Calculated properties

r²SCAN+U run on Cs2CuFeO4 (space group #82) finished: volume per atom = 18.1 A^3/atom
PBEsol run on wurtzite ZnSe finished: volume per atom = 22.4 A^3/atom; vs experimental value: volume = 22.39 Å³/atom (diffraction)
r2SCAN run on WMoGe2Si2 (space group #99) finished: volume per atom = 14.2 A^3/atom
r²SCAN+rVV10 run on CaCuIn2 (space group #140) finished: volume per atom = 22.5 A^3/atom; vs experimental value: CaCuIn2 (Cmcm): volume = 22.09 Å³/atom (diffraction)
r2SCAN run on TiNiSi (space group F-43m) finished: volume per atom = 14.2 A^3/atom; vs experimental value: TiNiSi (Pnma): volume = 13.19 Å³/atom (diffraction)
PET-OMAD-S (machine-learned potential) run on Li2AgGe (space group #216) finished: volume per atom = 14.7 A^3/atom; vs experimental value: Li2AgGe (R-3m): volume = 15.20 Å³/atom (150 K, diffraction)
r²SCAN+rVV10 run on Li4Y3S5 (space group R-3m) finished: volume per atom = 18.1 A^3/atom
PBE run on Os2TiSi (space group #225) finished: volume per atom = 13.8 A^3/atom
rev-vdW-DF2 run on GeNCl (space group #29) finished: volume per atom = 19.9 A^3/atom
r²SCAN+rVV10 run on BeAlB2 (space group #63) finished: volume per atom = 8.3 A^3/atom
r2SCAN run on InGaNSb (space group #160) finished: volume per atom = 21.7 A^3/atom
r2SCAN run on CaSiB (space group #71) finished: volume per atom = 16.1 A^3/atom
r2SCAN run on AuScF4 (space group #74) finished: volume per atom = 17.8 A^3/atom
LDA run on rock-salt PbSe (space group Fm-3m) finished: volume per atom = 27.5 A^3/atom; vs experimental value: volume = 28.71 Å³/atom (diffraction)
r2SCAN run on Ho2RuPt (space group #71) finished: volume per atom = 19.7 A^3/atom
r2SCAN run on Ni3Zn2Al (space group P4/mmm) finished: volume per atom = 11.6 A^3/atom
r2SCAN run on K3AlC6 (space group #221) finished: volume per atom = 18.2 A^3/atom
PBEsol run on B2 CoAl finished: volume per atom = 11.2 A^3/atom
r2SCAN run on VCoB3 (space group #63) finished: volume per atom = 7.7 A^3/atom; vs experimental value: volume = 7.95 Å³/atom (diffraction)
r2SCAN run on LiGeBO4 (space group #82) finished: volume per atom = 10.0 A^3/atom; vs experimental value: volume = 9.99 Å³/atom (diffraction)
r2SCAN run on TlLaTeO6 (space group #149) finished: volume per atom = 14.9 A^3/atom
PBE run on rhombohedral BaTiO3 (space group #160), -3% uniaxial strain along [0001] finished: volume per atom = 13.1 A^3/atom; vs experimental value: unstrained BaTiO3 (R3m): volume = 12.84 Å³/atom (diffraction)
r2SCAN run on InNbO3 (space group #1), no spin finished: volume per atom = 15.1 A^3/atom
PBEsol run on InGa2PBi2 (space group I-4m2) finished: volume per atom = 29.2 A^3/atom